Within DFT-r2SCAN, Al4Ca2CuIr [Amm2, no. 38] is found to have a ΔHf of -0.57 eV per atom.
N-type carriers in MoO12Y6 [R-3, no. 148] was studied in r2SCAN with spin–orbit coupling (remark: The electrons are so heavy that they may hop rather than move in bands, which the calculation assumes), where its S (900 K, doping 1e+18 cm⁻³) equals -805 μV K⁻¹, its S (900 K, doping 1e+19 cm⁻³) equals -607 μV K⁻¹, its S (900 K, doping 1e+20 cm⁻³) equals -408 μV K⁻¹ and its S (900 K, doping 1e+21 cm⁻³) equals -208 μV K⁻¹.
Within DFT-r2SCAN, B4BaRh6 [P6/mmm, no. 191] is found to have a V/N of 14.4 Å³/atom.
BaTiF6(01-12) on P2O5(100) was studied in r2SCAN+rVV10, where its interface separation energy equals 0.405 J/m², its minimum atom–atom distance between film and substrate equals 2.65 Å and its interface dipole potential step ΔV equals 0.0388 eV.
BiLiRb2 [Cmcm, no. 63] ((001) in-plane biaxial strain of +1%) was studied in DSH, where its calculated bandgap energy equals 1.17 eV.
Within DFT-r2SCAN, Ca5In2 [R-3m, no. 166] is found to have a reflectance at 450 nm of 46 %, a reflectance at 550 nm of 51 %, a reflectance at 633 nm of 56 % and a reflectance at 650 nm of 56 %.
Within DFT (LDA), HgMg3SeTe3 [R3m, no. 160] (remark: doubtful) is found to have a relative permittivity εr (electronic contribution, averaged over directions) of 7.259 and a directionally averaged long-wavelength refractive index of 2.694.
Li4O6SbY [C2, no. 5] was studied in DFT-r2SCAN, where its calculated direct band gap with SOC equals 4.27 eV.
Within r2SCAN+SOC, InSSeZr [R3m, no. 160] is found to have a V/N of 24.6 Å³/atom.
C14H22CuN4 [P-1, no. 2] was studied in PBEsol+SOC (remark: doubtful), where its directionally averaged hole effective mass (harmonic mean) equals 7.600 m_e.
C12H8FeMoN2O4 [P2_1/m, no. 11] was studied in r2SCAN+rVV10, where its magnetization M equals 0.14 Bohr magnetons per atom.
Within HSE06 with spin–orbit coupling, Zn0.1875Cd0.8125Se/Zn0.3125Cd0.25Mg0.4375Se on InP(001) is found to have a conduction band step from Zn0.1875Cd0.8125Se to Zn0.3125Cd0.25Mg0.4375Se of 0.625 eV, a valence band step from Zn0.3125Cd0.25Mg0.4375Se to Zn0.1875Cd0.8125Se of 0.396 eV, a calculated band gap of Zn0.1875Cd0.8125Se of 1.46 eV and a calculated band gap of Zn0.3125Cd0.25Mg0.4375Se of 2.48 eV.
Ni on the Zn site in spinel zinc indium sulfide (in the growth environment that most promotes this defect) was studied in r2SCAN with HSE06 band edges, where its E_form at the VBM (q = -2) equals 5.06 eV.
CaSe3Sr2 [P-3m1, no. 164] was studied in MACE-MPA-0 (machine-learned potential), where its lowest zone-center optical phonon frequency (negative if imaginary) equals 74.02 cm⁻¹.
Within r2SCAN+U shifted to the HSE06 gap, Cs2O12ReU3 [R-3m, no. 166] is found to have a n(0) of 2.06, a high-frequency dielectric constant of 4.23, a refractive index at 589 nm of 2.15, a double refraction at long wavelengths of 0.034, a birefringence at 589 nm of 0.027 and a direct absorption edge (α = 1 μm⁻¹) of 3.53 eV.
A neutral O vacancy defect in yttrium scandium aluminum garnet [Ia-3d, no. 230] (O-rich conditions) was studied in DFT-r2SCAN, where its formation energy before geometry optimization equals 7.00 eV and its change in net magnetic moment equals 0.0 μB.
Within DFT-HSE06, a pair made of an interstitial H atom and a Zn vacancy defect in zinc telluride [F-43m, no. 216] (remark: v_Zn–H_i(-3) is lower with its parts further apart; shallow levels aren't counted) is found to have a lowest stable q of -3 e.
HfNTi [P3m1, no. 156] was studied in DFT-r2SCAN, where its N(EF) with SOC equals 0.86 per eV per atom and its spin-orbit-corrected cohesive energy E_coh equals 6.50 eV per atom.
CoFS [P2/m, no. 10] was studied in DFT-r2SCAN, where its maximum integrated spin magnetization within an atomic sphere equals 2.52 μB.
NaTlF2 [P4/nmm] was studied in r2SCAN+rVV10 shifted to the HSE06 gap, where its n(0) equals 1.89, its high-frequency dielectric constant equals 3.57, its refractive index at 589 nm equals 1.97, its double refraction at long wavelengths equals 0.071, its birefringence at 589 nm equals 0.092 and its Vd equals 15.
Ga3Al3TeSe2S3 [P31m] (+1% biaxial strain in the (0001) plane) was studied in r2SCAN+D3(BJ), where its lowest zone-center optical phonon frequency (negative if imaginary) equals 68.98 cm⁻¹.
melt-quenched amorphous Si0.63Al0.21P0.16O1.98 was studied in DFT-r2SCAN (remark: a learned potential made the glass), where its static dielectric constant equals 4.030.
Br9Fr3Sb2 [P-3m1, no. 164] was studied in r2SCAN with spin–orbit coupling, where its spin splitting ΔEVB equals 0.00 meV, its valence-band linear Rashba/Dresselhaus spin-splitting coefficient equals 0.00 eV Å, its spin splitting of the conduction band equals 0.00 meV and its linear spin-splitting coefficient of the conduction band equals 0.00 eV Å.
AgSbSr2 [R-3m, no. 166] was studied in MACE-MPA-0 (machine-learned potential), where its lowest zone-center optical phonon frequency (negative if imaginary) equals 64.58 cm⁻¹.
C5H3ClCuNS [P2_1/c, no. 14] was studied in r2SCAN+rVV10, where its V/N equals 11.8 Å³/atom. Experiment gives it a volume of 12.50 Å³/atom (293 K, diffraction).
Within r2SCAN+U, Ba3Cr2O9Ta [Ama2, no. 40] is found to have a C44 of 88.1 GPa, a C55 of 75.3 GPa and a C66 of 76.1 GPa.
CrNi2Pd9 [P4/mmm] was studied in r2SCAN with spin–orbit coupling, where its Ni orbital moment for magnetization along the c axis equals 0.101 μB and its m_orb(Ni) for M ∥ a equals 0.095 μB.
Within r2SCAN+U, CrNb2O6 [C2/m, no. 12] is found to have a conduction-band density-of-states effective mass of 4.4 m_e, an effective DOS Nc (T = 300 K) of 2.3e+20 per cm³, an energy separation to the next conduction band of the same spin of 0.20 eV, a valence-band hole effective mass of 27 m_e, a hole DOS mass mdh of 19 m_e and an effective valence band density of states (300 K) of 2.1e+21 per cm³.
Bi2Te [P-3m1, no. 164] was studied in Boltzmann equation in r2SCAN+rVV10, where its off-diagonal share of the lattice thermal conductivity at 300 K from r2SCAN Boltzmann transport equals 6.19 % and its mean relative phonon linewidth at 300 K (dispersion-corrected r2SCAN) equals 1.5 %.
An interstitial H atom in AlAs8In7 [F-43m, no. 216] (in the growth environment that most promotes this defect) was studied in r2SCAN+rVV10 with HSE06 band edges (remark: further charges may be stable), where its E_form at the VBM (q = +1) equals 1.24 eV and its E_form at the VBM (q = -1) equals 2.62 eV.
AuCrTe4 [P2/m, no. 10] was studied in r2SCAN+rVV10 (remark: metallic, and in good metals electrons carry most of the heat), where its PBEsol Wiedemann-Franz electronic thermal conductivity κel at 300 K equals 7.3 W m⁻¹ K⁻¹, its bulk modulus divided by modulus of rigidity equals 1.46, its longitudinal speed of sound equals 3.08 km s⁻¹, its shear wave velocity equals 1.84 km s⁻¹, its average sound velocity equals 2.04 km s⁻¹, its Debye temperature equals 201 K and its theoretical minimum κL equals 0.41 W m⁻¹ K⁻¹.
Within DFT-r2SCAN, InMg2N4Sb [Pmn2_1, no. 31] is found to have a largest linear electro-optic coefficient of 1.99 pm/V, a largest EO figure of merit n³r of 26.4 pm/V and a max. EO figure of merit n³r/εr (εr parallel to the field) of 2.54 pm/V.